With HSE06 + spin-orbit coupling, we obtain for electrons in Ge3Se2S in C2/m a thermoelectric power (TEP) at 900 K with doping of 1e+18 per cubic centimetre of 57 uV/K, a thermoelectric power (TEP) at 900 K with doping of 1e+19 per cubic centimetre of -123 uV/K, a thermoelectric power (TEP) at 900 K with doping of 1e+20 per cubic centimetre of -214 uV/K and a thermoelectric power (TEP) at 900 K with doping of 1e+21 per cubic centimetre of -93 uV/K. Calculations on Mg<sub>3</sub>Ti<sub>2</sub>VN<sub>6</sub> (magnesium titanium vanadium nitride) in No. 2 with r2SCAN yield a shortest V–N distance of 1.90 Å, a shortest Ti–N distance of 1.93 Å and a shortest Mg–N distance of 2.16 Å. With r2SCAN+rVV10, we obtain for RbLiNp<sub>2</sub>Se<sub>4</sub> (rubidium lithium neptunium selenide) in No. 63 an energy above the hull (EAH) of 0.0 meV/atom, a crystal binding energy relative to isolated atoms of 4.64 eV atom⁻¹, a density ρ of 6.46 g/cc and a spin-orbit-corrected formation energy per atom of -1.659 eV atom⁻¹. With HSE06, we obtain for WAlO<sub>4</sub> (tungsten aluminum oxide) in No. 164 a calculated bandgap energy of 4.35 eV. With r2SCAN, we obtain for LiOsAs<sub>2</sub>O<sub>6</sub> in No. 146 a total magnetic moment per atom of 0.30 μB/atom. Calculations on Ge2P2Se6 in Pc with r2SCAN+rVV10 yield a calculated bandgap energy of 1.74 eV. With r2SCAN, we obtain for potassium erbium double sulfate (KEr(SO<sub>4</sub>)<sub>2</sub>) in No. 14 (absolute temperature 300 K) a frequency below which phonons contribute 50% of κ<sub>L</sub> of 44 1/cm. With r2SCAN+rVV10 with HSE06 band edges, we obtain for Pnma SrCaSi(001) on C2/c Bi2Se3O10(100) a hole barrier from SrCaSi into Bi<sub>2</sub>Se<sub>3</sub>O<sub>10</sub> of 4.23 eV. Calculations on the Ca-Au-Sn compound Ca<sub>4</sub>Au<sub>3</sub>Sn in No. 25 with r2SCAN yield a DOS at the Fermi level (SOC included) of 0.49 per eV per atom. With r2SCAN+U, we obtain for FeSn<sub>3</sub>(PO<sub>4</sub>)<sub>6</sub> in No. 146 a P 3p electron count per atom (filled states) of 1.0, an occupied P 3p band center relative to the valence band maximum of -4.83 eV, an O 2p electron count per atom (filled states) of 5.0 and an occupied O 2p band center relative to the valence band maximum of -2.62 eV. With r2SCAN+rVV10, we obtain for CsLi2NbS4 in I-42m an electron effective mass m<sub>n</sub>* (density of states) of 1.6 m₀, a conduction-band effective DOS at 300 K of 5.2e+19 cm⁻³, a CB1–CB2 separation of 0.35 eV, a hole mass of 1.6 m₀, a hole DOS effective mass of 2.9 m₀ and a valence band effective density of states N<sub>v</sub> at 300 K of 1.2e+20 cm⁻³. With SevenNet-l3i5 (machine-learned potential), we obtain for As<sub>Sb</sub> (site 3 of 4) in HgGa<sub>4</sub>Sb<sub>4</sub>Te in No. 160 (on 1 of 16 sublattice sites) a ΔE<sub>sub</sub> of -0.24 eV. With r2SCAN shifted to the HSE06 gap, we obtain for Ca2ScInO5 in Cmc21 a refractive index n (λ → ∞) of 1.91, an ion-clamped dielectric constant of 3.63, a n at 589 nm of 1.94, a birefringence in the long-wavelength limit of 0.026, a birefringence at 589 nm of 0.028 and an Abbe value of 35. Calculations on barium rhodate (BaRhO<sub>3</sub>) in No. 194 with r2SCAN yield an electric field gradient V<sub>zz</sub> at Ba of 9.14 ×10²¹ V/m², a η of the EFG at Ba of 0.00, a magnitude of C<sub>Q</sub>(Ba) of 52.2 MHz, a highest nuclear quadrupole resonance frequency of barium of 26.1 MHz, an electric field gradient V<sub>zz</sub> at Rh of 12.6 ×10²¹ V/m² and a η of the EFG at Rh of 0.00. Calculations on Pt<sub>3</sub>Bi on amorphous HfSiO<sub>4</sub> with r2SCAN (remark: a learned potential made the glass) yield a work function of the separated electrode of 4.05 eV and an unrelaxed W<sub>sep</sub> of 0.432 J/m^2. Calculations on p-type transport in sodium hydrosulfide (NaSH) in No. 11 with r2SCAN + spin-orbit coupling yield a thermoelectric power (TEP) at 900 K with doping of 1e+18 per cubic centimetre of 823 uV/K, a thermoelectric power (TEP) at 900 K with doping of 1e+19 per cubic centimetre of 625 uV/K, a thermoelectric power (TEP) at 900 K with doping of 1e+20 per cubic centimetre of 427 uV/K and a thermoelectric power (TEP) at 900 K with doping of 1e+21 per cubic centimetre of 232 uV/K. Calculations on Rb<sub>3</sub>DyBi<sub>2</sub>Te<sub>6</sub> (rubidium dysprosium bismuth telluride) in No. 12 with r2SCAN+rVV10 yield an electron effective mass along a of 0.30 m₀, an electron effective mass m<sub>e</sub>* along the b direction of 0.31 m₀ and an effective electron mass along c* of 7.1 m₀. With r2SCAN with HSE06 band edges, we obtain for Se<sub>i</sub> in YCuSe<sub>2</sub> (yttrium copper selenide) in No. 10 (at the chemical potential limit most favorable to the defect) (remark: further charges may be stable) a formation energy with the Fermi level at midgap of 2.49 eV. Calculations on MnFeSi (manganese iron silicide) in No. 62 with r2SCAN yield a maximum ρλ over the transport axes of 25.8 ×10⁻¹⁶ Ω m² and a transport spin polarization P<sub>t</sub> of 42 %. With r2SCAN+rVV10 shifted to the HSE06 gap, we obtain for Cs2Y2PuS6 in C2/m a calculated absorption edge offset above E<sub>g</sub> of 0.12 eV, a photon energy at which the direct absorption coefficient reaches 10 μm⁻¹ of 3.20 eV, an α at 589 nm (direct transitions only) of 0.00 per μm and an ideal solar conversion efficiency of a 0.5 micron thick PV cell without phonon-assisted absorption of 11.4 %. With HSE06, we obtain for the (011) surface of TiSn3O8 in Immm (ending in 2 O over TiSn, from the bulk band edges) a VBM depth below vacuum of 8.84 eV. With r2SCAN, we obtain for monoclinic Gd2O3 in C2/m a pressure coefficient dω/dp of the highest optical phonon of 4.5 cm-1/GPa, a Grüneisen parameter of the highest-frequency mode of 1.09, a minimum Grüneisen coefficient of vibrational modes with wavenumbers of at least 50 cm-1 of -2.4 and a K<sub>0</sub> of 142 GPa. In the lab, it shows a bulk modulus of 114 GPa (powder, sonic resonance). With r2SCAN with HSE06 band edges, we obtain for Si on Al's site in Bi3Al5O12 in Ia-3d (site 24d at 0.38 0 0.25, in the growth that favours it most) a formation energy at the VBM for charge state +1 of -1.20 eV and a formation energy at the VBM for charge state -1 of 6.13 eV. With r2SCAN+rVV10 with HSE06 band edges, we obtain for V<sub>Mg</sub> in ordered MgTe<sub>0.25</sub>Se<sub>0.75</sub> in No. 160 (3a site, fractional coordinates 0, 0, 0, growth limit where the defect forms most readily) (remark: further charges may be stable) a formation energy at the VBM for charge state -1 of 2.21 eV and a formation energy at the VBM for charge state -2 of 4.17 eV.